Fe3Al (space group Fm-3m); r2SCAN+rVV10; spin moment of Fe: 2.63 μB [expt.: ordered moment = 1.46 μB (D03, for Fe, 298 K, A site, neutron diffraction)]
L12 FeNi3 (space group Pm-3m, No. 221); r2SCAN; spin moment of Fe: 3.19 μB; spin moment of Ni: 0.81 μB [expt.: ordered moment = 2.97 μB (for Fe, neutron diffraction), ordered moment = 0.6 μB (for Ni, ordered alloy, neutron diffraction and magnetization)]
calcite-type iron carbonate; HSE06; spin moment of Fe: 3.50 μB [expt.: ordered moment = 5 μB (calcite type, for Fe, neutron diffraction)]
orthorhombic yttrium orthoferrite (space group Pnma, No. 62); LDA; spin moment of Fe: 0.81 μB
lanthanum ferrite perovskite (space group Pnma, No. 62); revPBE; spin moment of Fe: 3.61 μB [expt.: ordered moment = 4.6 μB (orthorhombic perovskite, for Fe)]